DFT results

At the PBEsol level, HfZr2Au [P42/mmc] shows a line resistivity at 8 nm linewidth and 300 K (square cross-section) of 59.1 μΩ cm.
At the r²SCAN level, tetragonal Ga2Pt2Ba [No. 139] shows a density of 10.33 g/cm^3, a ΔE vs. competing phases of 72 meV atom⁻¹, a crystal binding energy relative to isolated atoms of 4.66 eV per atom and a total density of states (TDOS) at EF of 0.47 per eV per atom.
According to Stillinger-Weber (force field), tetragonal ordered HgSe0.5S0.5 [No. 115] has a mixing energy relative to HgS and HgSe in the F-43m structure of 3.658 meV atom⁻¹.
According to PBEsol+D3(BJ), an atomically thin sheet of 6H-CdI2 [No. 156] (3 layers) has a cleaving energy of 0.39 J m-2.
At the r²SCAN level, LiGaSi [F-43m] shows an enthalpy of formation of -0.24 eV per atom.
According to r2SCAN+U, Bi2NiCrO6 [R3] has a maximum local magnetic moment of 2.13 μB, a magnetization of 0.39 T, a magnitude of the spin polarisation P at the Fermi energy of 100 % and a magnetic energy difference ΔE = E_other − EFM (lowest-energy other order) of 9 meV per magnetic atom.
According to r²SCAN, monoclinic ReCoLa2O6 [No. 14] (remark: the magnetic order is undecided) has a maximum local magnetic moment of 2.47 μB and a magnetization of 0.00 T.
When CaS (Fm-3m) at ambient pressure is measured, the smallest direct gap is 5.34 eV. According to HSE06, rocksalt CaS [No. 225] (at 2 GPa) has a calculated minimum direct band gap of 4.423 eV.
At the PBEsol level, LiNiAl5 [P4/mmm] shows an e-ph-limited resistivity at 300 K, minimised over current direction of 9.88 μΩ cm, a resistivity anisotropy ρ_max/ρ_min of 1.22, a Ziman resistivity ρe-ph at T = 77 K of 1.22 μΩ cm, a temperature coefficient of the phonon-limited resistivity at 300 K of 0.39 % per K, a Drude scattering time τ at 300 K of 13.6 fs and a plasma frequency (PBEsol) of 5.86 eV.
Experimentally, unstrained TaKO3 (Pm-3m) has a volume of 12.69 Å³/atom (298 K, diffraction). According to PBE, cubic TaKO3 (+2.4% biaxial strain in the (001) plane) has an average volume per atom of 13.6 A^3/atom.
According to r2SCAN+rVV10, orthorhombic AuCs6SbTe [No. 19] has a density of 4.73 g/cm^3, a ΔE vs. competing phases of 35 meV atom⁻¹ and a crystal binding energy relative to isolated atoms of 2.25 eV per atom.
According to r²SCAN, orthorhombic LiSi2B [No. 20] has a total magnetic moment per atom of 0.00 μ_B/atom.
At the r2SCAN+D4 level, Ti3VS4 [P-3m1] shows a density of 4.47 g/cm^3, a ΔE vs. competing phases of 77 meV atom⁻¹ and a total density of states (TDOS) at EF of 0.54 per eV per atom.
At the r²SCAN level, α-LiNH2 shows a max. k_t² of 0.3 %, a maximum longitudinal piezoelectric stress coefficient of 0.09 C/m2, a maximum effective transverse piezoelectric coefficient e31,f of 0.22 C/m2, a max. harvester FoM e31,f²/ε of 0.9 GPa and a hydrostatic piezoelectric coefficient dh of 0.0 pC/N.
At the PBEsol level, trigonal Sn2AuAg [No. 164] shows a direction-averaged ρλ of 10.90 10⁻¹⁶ Ω m², a resistivity–mean free path product in the basal plane of 9.740 10⁻¹⁶ Ω m², a c-axis resistivity–mean free path product of 14.29 10⁻¹⁶ Ω m², a Poisson's ratio from the Hill-averaged bulk and shear moduli of 0.375, a polycrystalline P-wave velocity of 3.303 km/s and a shear sound speed (polycrystalline) of 1.478 km/s.
According to r²SCAN, SrIrSi [P213] has a total magnetic moment per atom of 0.00 μ_B/atom.
At the PET-OMAD-S (machine-learned potential) level, B2 AlIr shows an average volume per atom of 13.4 A^3/atom.
Experimentally, ZnSe (F-43m) has a volume of 22.55 Å³/atom (diffraction). At the PBEsol level, rocksalt ZnSe shows an average volume per atom of 18.2 A^3/atom.
According to PBE+D3(BJ), an atomically thin sheet of monoclinic Bi2Sb2Se3S3 [No. 8] (2 layers) has a cleaving energy of 0.40 J m-2.
According to r²SCAN, orthorhombic Ti2HoKO6 [No. 31] has an average volume per atom of 11.4 A^3/atom.
According to r²SCAN, orthorhombic BeRu [No. 63] has a density of 8.68 g/cm^3, a ΔE vs. competing phases of 108 meV atom⁻¹, a crystal binding energy relative to isolated atoms of 5.29 eV per atom and a total density of states (TDOS) at EF of 0.54 per eV per atom.
At the r2SCAN+U level, rhombohedral Mo2Fe2O9 [No. 148] shows a density of 2.67 g/cm^3.
At the PBE level, hexagonal SnCdSr [No. 186] shows a density of 5.91 g/cm^3, a ΔE vs. competing phases of -69 meV atom⁻¹, a crystal binding energy relative to isolated atoms of 2.39 eV per atom and a total density of states (TDOS) at EF of 0.11 per eV per atom.
In the lab, ScGdO3 (Pnma) shows a density of 6.638 g/cm³ (perovskite, from unit-cell volume). At the r²SCAN level, orthorhombic ScGdO3 shows a density of 6.64 g/cm^3, a ΔE vs. competing phases of -6 meV atom⁻¹ and a crystal binding energy relative to isolated atoms of 7.11 eV per atom.
According to r2SCAN+rVV10, rhombohedral HfMgF6 [No. 148] has a min ω_opt(Γ) of 114 cm^-1 and a highest optical phonon frequency for q → 0 including the nonanalytic term of 646 cm^-1.
According to r²SCAN, orthorhombic InSr4Ge3 [No. 44] has an e-ph-limited resistivity at 300 K, minimised over current direction of 22.65 μΩ cm, a resistivity anisotropy ρ_max/ρ_min of 30.44, an electrical resistivity due to phonon scattering at 77 K, calculated with Ziman's formula and the r2SCAN functional of 9.58 μΩ cm, a temperature coefficient of the phonon-limited resistivity at 300 K in r2SCAN of 0.35 % per K, a Drude mean free time of electrons at 300 K from the r2SCAN functional of 14.5 fs and a r2SCAN plasma frequency of 2.63 eV.
According to HSE06@PBE, Rb2KInF6 [Fm-3m] (+2.4% biaxial strain in the (001) plane) has a calculated energy band gap of 7.39 eV.
At the r2SCAN+rVV10 level, Mo2(OH)Cl5 [Pm] shows a maximum local magnetic moment of 1.42 μB and a magnetization of 0.00 T.
According to HSE06, rhombohedral Al2BiLaO6 [No. 146] has an εs of 57.9.
In experiments on WS2 (P63/mmc), the band gap is 1.35 eV (indirect). According to GW (G₀W₀@PBE), hexagonal WS2 [No. 194] has a calculated energy band gap of 1.38 eV.
At the optB86b-vdW level, orthorhombic SnNH2I [No. 71] shows a density of 3.88 g/cm^3 and a ΔE vs. competing phases of 24 meV atom⁻¹.
According to PBE, tetragonal Ga3V [No. 139] has a shear modulus G of 79 GPa and an elastic modulus (E) of 192 GPa.